Calculated properties

r2SCAN predicts that ZnMnY2C (space group P4/mmm, tetragonal) has a N(EF) of 0.58 per eV per atom.
r2SCAN predicts that Cu2AgK3F9 (space group P-3m1, trigonal) has a net magnetization of 0.0 μB per atom.
r2SCAN predicts that cesium tin fluoride (space group Pnma, orthorhombic) has a dν/dP of the highest-wavenumber mode of -1.8 cm-1/GPa, a mode Grüneisen parameter γ(ω_max) of -0.05, a lowest mode gamma of vibrations at 50 cm-1 or higher of -0.4 and a modulus of volume elasticity of 14 GPa.
r2SCAN gives SrLu2O4 (space group Fd-3m) an occupation n_5d per Lu atom of 1.2, an occupied Lu 5d band centre relative to the VBM of -2.28 eV, an occupation n_4f per Lu atom of 14, an occupied Lu 4f band centre relative to the VBM of -1.59 eV, an occupation n_2p per O atom of 5.0 and an occupied O 2p band centre relative to the VBM of -1.73 eV.
r2SCAN predicts that the (101) surface of SrZnF4 (space group I41/a) (ending in SrF over F, from the bulk band edges) has a valence band maximum below the vacuum level of 7.1 eV.
PBEsol+DMFT predicts that Co5Mn(110) (space group P4/mmm, tetragonal) (d_slab = 5.2 Å) has a computed electronic band gap of 0.0 eV.
HSE06 gives the point defect H_{i} in zirconium molybdate (space group C2/m, monoclinic) (remark: further charges may be stable) a (+1/0) charge transition level above the VBM of 3.60 eV, a donor ionization energy (+1/0) of 0.83 eV, an acceptor ionization energy (0/-1) of 4.16 eV and a (0/-1) charge transition level below the CBM of 0.27 eV.
r2SCAN+rVV10 gives CoNi3Se8 (space group C2/m, monoclinic) a N(EF) of 0.28 per eV per atom.
r2SCAN+D3(BJ) gives Ga2Tl2S3Se (space group R3m, rhombohedral) an electron effective mass m* of 0.11 m_e.
r2SCAN+rVV10 predicts that GaIn5I6 (space group C2/m, monoclinic) has an energy above the ground-state hull of 78 meV/atom, an energy of cohesion of 2.51 eV/atom, a ρ_calc of 4.91 g/cm3 and a SOC-corrected formation energy of -0.411 eV/atom.
SCAN predicts that titanite-type CaSi2O5 (space group C2/c, monoclinic) has a lattice parameter a of 6.339 Å, a unit-cell edge length b of 8.380 Å, a lattice parameter c of 6.545 Å and a ∠(a, c) of 113.29 deg. When CaSi2O5 (C2/c) is measured, a = 6.342 Å (single crystal, single-crystal X-ray diffraction at room pressure, on the paper's own axes).
LDA predicts that Cu3AsS4 (space group Pm) has a density of states N(E) averaged over approximately EF ± 0.2 eV of 0.454 states/eV per atom.
r2SCAN with HSE06 band edges gives the point defect O_{P} in ZnNaP (space group P4/nmm, tetragonal) (remark: further charges may be stable) a FWHM at room temperature of the luminescence from hole capture by a centre of charge -1 of 0.35 eV.
revTPSS gives ordered Ta0.25Nb0.75Ru3 (space group Im-3m, cubic) (remark: doubtful: it includes the strain energy of another functional's geometry) a ΔHf of -0.1 eV/atom.
r2SCAN+rVV10 gives AuY6Te2 (space group Pnma, orthorhombic) (remark: metallic, and in good metals electrons carry most of the heat) a K/μ of 2.02, a longitudinal wave velocity of 4.03 km/s, a transverse sound velocity of 2.20 km/s, an average speed of sound of 2.46 km/s, a θD of 240 K and a minimum phonon thermal conductivity of 0.50 W m⁻¹ K⁻¹.
r2SCAN gives Sn2Cu2Ir3Hf3Sc2Sb3 (space group Imm2, orthorhombic) a K0 of 132 GPa.
r2SCAN+D4 gives CaNa2KH5 (space group Immm, orthorhombic) a lowest q = 0 optical phonon frequency ν_opt (minus sign if imaginary) of -109.4 1/cm, a mean electronic dielectric constant ε∞ of 2.822 and a n∞ (orientational average) of 1.680.
r2SCAN predicts that NpKO3 (space group Pnma, orthorhombic) has a magnitude of the spin contribution to the neptunium magnetic moment in the presence of SOC of 1.61 μB and a total ms (with SOC) of 1.87 μB per formula unit.
r2SCAN+rVV10 gives ordered Mg0.5Zn0.5Se (space group Cm, monoclinic) an elastic constant C11 of 99.6 GPa, an elastic constant C12 of 33.5 GPa, an elastic constant C13 of 43.1 GPa, an elastic constant C22 of 95.1 GPa, an elastic constant C23 of 45.4 GPa and an elastic constant C33 of 88.0 GPa.
r2SCAN gives MgAg2GeO4 (space group C2/m, monoclinic) a ρ_calc of 6.54 g/cm3, a formation energy with respect to competing phases of -18 meV/atom and an energy of cohesion of 4.38 eV/atom.
r2SCAN gives Pt3Mg7 (space group Im-3m) a ρ_calc of 6.394 g/cm3, a nearest-neighbor distance averaged over all atoms of 2.690 Å, a lattice parameter a of 9.223 Å and a first-shell ⟨d⟩ at the Mg site of 2.784 Å.
r2SCAN gives SrCs6Br8 (space group R-3, rhombohedral) a non-SOC r2SCAN band gap of 4.86 eV.
r2SCAN predicts that Pd2Co7B (space group Cmcm, orthorhombic) has a cell volume per atom of 11 A^3/atom.
r2SCAN predicts that BiMn2GaS6 (space group P21/m) has a relative change in magnetic moment per unit volumetric strain, (dM/M)/(dV/V) of 0.20.
r2SCAN shifted to the HSE06 gap predicts that WZrMgO6 (space group P42nm, tetragonal) has a static index of refraction (electronic only) of 2.17, an ε∞ of 4.72, a real refractive index (589 nm) of 2.25, a long-wavelength Δn of 0.074, a birefringence at 589 nm of 0.074 and an Abbe coefficient of 22.
HSE06+SOC gives holes in hexagonal Li2O2 (space group P63/mmc) a S at carrier concentration 1e+18 cm⁻³ and T = 600 K of 846 uV/K, a S at carrier concentration 1e+19 cm⁻³ and T = 600 K of 648 uV/K, a S at carrier concentration 1e+20 cm⁻³ and T = 600 K of 450 uV/K and a S at carrier concentration 1e+21 cm⁻³ and T = 600 K of 253 uV/K.
HSE12s gives Sc4SbS2 (space group P21/m, monoclinic) a density of states N(E) averaged over approximately EF ± 0.4 eV of 0.424 states/eV per atom.
r2SCAN gives SrBa5O6(131) (space group C2/m, monoclinic) (remark: with the H2O and NH3 split) an adsorption energy difference (H2O minus NH3) at a metal or metalloid cation site of -0.99 eV.
r2SCAN predicts that GaScYN3 (space group Imm2, orthorhombic) has a computed smallest valence-to-conduction band gap at the same k-point of 2.034 eV.
HSE06 gives PtNiSbO6 (space group P42nm, tetragonal) a computed electronic band gap of 0.7 eV.
r2SCAN+rVV10 with HSE06 band edges predicts that 1L-HfSeS/1L-MoSeS has a CBO (HfSeS relative to MoSeS) of -0.366 eV.
r2SCAN gives Co substituting for Ni in Ni4AgIn (space group F-43m) (1 in 16) (remark: doubtful) a substitution energy E_sub of 0.2 eV.